Astatine (At) has a first ionization energy of 9.32 eV. The first ionization energy of radon (Rn) is 10.75 eV. The first ionization energy of francium (Fr) is 4.07 eV. For radium (Ra), the first ionization energy is 5.28 eV. The measured first ionization energy of actinium (Ac) is 5.38 eV. The first ionization energy of thorium (Th) is 6.31 eV. For uranium (U), the first ionization energy is 6.19 eV. The measured first ionization energy of neptunium (Np) is 6.27 eV. For plutonium (Pu), the first ionization energy is 6.03 eV. The first ionization energy of americium (Am) is 5.97 eV.